When half-Heusler HfNiSn (F-43m) is calculated with revPBE, the volume per atom is 19.5 A^3/atom. Measurements on it find a volume of 18.76 Å³/atom (diffraction). We ran DFT-LDA on bcc Li and found that its volume per atom is 18.8 A^3/atom. In the lab, it shows a volume of 21.61 Å³/atom (293 K, diffraction). When RuZrN<sub>2</sub> (R-3m) is calculated with GGA-PBE, the volume per atom is 10.7 A^3/atom. We ran EAM (force field) on NiMoWAl (F-43m) and found that its volume per atom is 15.4 A^3/atom.